DFT results

crystal & symmetry & system & theory & remark & computed band gap [eV] & experiment \\
\hline
Dy6SbO12 & R-3 & - & DFT (r2SCAN) & 4f levels left out & 0.00 & - \\
C17H18O5 & C2, monoclinic & - & hybrid DFT (HSE06) & - & 3.69 & - \\
BiSc2AlTe5 & P3m1, trigonal & - & r²SCAN+rVV10 & - & 0.00 & - \\
L21 Ru2HfSn & - & - & r²SCAN+rVV10 & - & 0.00 & - \\
Lu2Os2O7 & Fd-3m, cubic & - & DFT (r2SCAN) & - & 0.00 & - \\
GeS0.5Se1.5 & Fdd2, orthorhombic & random solid solution & hybrid DFT (HSE06) & - & 2.62 & - \\
Mg8Cu2Ag & C2/m & - & DFT (r2SCAN) & - & 0.00 & - \\
Sc2Si4O11 & C2, monoclinic & - & an optimally tuned hybrid & - & 8.10 & - \\
Sr2CaMoO6 & P21/c, monoclinic & - & GW (G0W0 from r²SCAN) & - & 4.28 & optical gap = 2.7 eV (at room temperature, from the onset of optical absorption) \\
SrAs2O4 & C2 & - & hybrid DFT (HSE06) & - & 5.10 & - \\
Mo3PtGeSi3 & P4mm & on the lattice of Ru3PtGeSi3 & hybrid DFT (HSE06) & - & 0.00 & - \\
KPuO2(NO3)3 & C2/c & - & r²SCAN+U & - & 2.09 & - \\
NH4HCO2 & Pc, monoclinic & - & hybrid DFT (HSE06) & - & 6.39 & - \\
AlP0.891Sb0.109 & F-43m, cubic & random solid solution & hybrid DFT (HSE06) & - & 2.01 & - \\
CaY2PdO6 & P21/c & - & hybrid DFT (HSE06) & - & 3.53 & - \\
Ca6Sb3P & P21/c & - & hybrid DFT (HSE06) & - & 1.51 & - \\